DFT results

Within DFT (r2SCAN), hexagonal BaCuCO$_3$F$_2$ (P6$_3$/m) (at 300 kelvin) is found to have a phononic part of the thermal conductivity of 2.0 W/mK, a lattice thermal conductivity κ$_l$ in the absence of isotopic disorder of 2.0 W/mK, a lattice thermal conductivity κ$_L$ for 100 nm grains of 1.6 W/mK, a thermal diffusivity due to phonons of 0.81 mm²/s, an isochoric heat capacity per unit volume of 2.46 MJ/(m³ K) and a heat-capacity-weighted anharmonic linewidth-to-frequency ratio in percent of 4.2.

Within DFT (r2SCAN), Li2ZnSiO4 (Pmn21) is found to have a n$_a$ of 1.719, a n (E ∥ b) of 1.652 and an index of refraction for c-polarized light of 1.702.

Within DFT (r2SCAN), ZrNb5C4 (C2/m) is found to have an interband part of Im ε(ω) at a photon energy of 0.5 eV of 57, an interband part of Im ε(ω) at a photon energy of 0.75 eV of 38, an interband part of Im ε(ω) at a photon energy of 1 eV of 31, an interband part of Im ε(ω) at a photon energy of 1.25 eV of 27, an interband part of Im ε(ω) at a photon energy of 1.5 eV of 28 and an interband part of Im ε(ω) at a photon energy of 2 eV of 20.

Valence-band holes in trigonal Bi$_2$TbLi$_3$ (P$\bar{3}$m1) was studied in r²SCAN + spin-orbit coupling (remark: The undoped crystal's own electrons and holes change the coefficient by 10 μV/K or more up to 10²⁰ per cm³ at 300 K, up to 10²⁰ at 600 K and up to 10²⁰ at 900 K, and the second set's often at heavier doping and lower temperature too. Those values, of which some even have their sign reversed, hang on the overlap, and on giving electrons and holes the same relaxation time. r2SCAN can close a real gap. In the DFT code and without spin-orbit coupling, HSE06 gives these bands a gap of 0.02 eV), where its thermoelectric power at 300 K and a carrier density of 1e+18 cm⁻³ equals -17 μV K⁻¹, its thermoelectric power at 300 K and a carrier density of 1e+19 cm⁻³ equals -16 μV K⁻¹, its thermoelectric power at 300 K and a carrier density of 1e+20 cm⁻³ equals -7 μV K⁻¹ and its thermoelectric power at 300 K and a carrier density of 1e+21 cm⁻³ equals 15 μV K⁻¹.

A (100)-oriented surface of orthorhombic ZnMgLa$_2$Se$_5$ (Cmc2$_1$) (outermost layer ZnMgLa2Se5, subsurface ZnMgLa2Se5, from the bulk band edges) was studied in hybrid DFT (HSE06), where its surface ionization potential (IP) equals 4.99 eV.

Experimentally, MnO (rock salt, Fm-3m) has a bulk modulus of 151.6 GPa (280 K, adiabatic, pulse ultrasonics). tetragonal manganese monoxide (MnO) (I$\bar{4}$m2) was studied in r²SCAN+rVV10, where its bulk modulus B equals 123 GPa.

triclinic C$_{10}$H$_{11}$ClN$_3$O$_4$P (P$\bar{1}$) was studied in r²SCAN+rVV10 shifted to the HSE06 gap, where its n at 589 nm along the indicatrix axis 35° from the crystallographic c axis equals 1.52, its refractive index for 589 nm light polarised at an angle of 9° to the b-axis equals 1.82 and its refractive index at 589 nm for light polarized at 39° to a equals 2.13.

A (110)-oriented surface of tetragonal Mo$_2$Ga$_3$BiLu$_2$O$_{12}$ (I4$_1$/acd) was studied in r²SCAN+U, where its surface energy γ equals 2.06 J m⁻².

monoclinic InMg$_5$Sc$_4$ (C2/m) was studied in DFT (r2SCAN), where its nearest-neighbour Sc–In distance equals 3.04 Å, its nearest-neighbour Sc–Mg distance equals 3.05 Å and its Mg–Mg nearest-neighbor distance equals 3.08 Å.

Experimentally, OsO4 (C2) has a volume of 16.43 Å³/atom (diffraction). tetragonal osmium(VIII) oxide (OsO$_4$) (I$\bar{4}$2m) was studied in r²SCAN+rVV10, where its mean atomic volume equals 15.0 A^3/atom.

Within r²SCAN+rVV10, hexagonal BaLiAs (P$\bar{6}$m2) (at 300 kelvin) is found to have a κ$_L$ ∥ a (within one 100 nm grain) of 2.7 W/mK, a κ$_L$ ∥ b (within one 100 nm grain) of 2.7 W/mK and a κ$_L$ along c in a single 100 nm grain of 3.2 W/mK.

Within HSEsol, trigonal ZnCdMgS$_3$ (P3m1) (-1.2% equibiaxial strain in (0001)) is found to have a theoretical bandgap energy of 2.70 eV.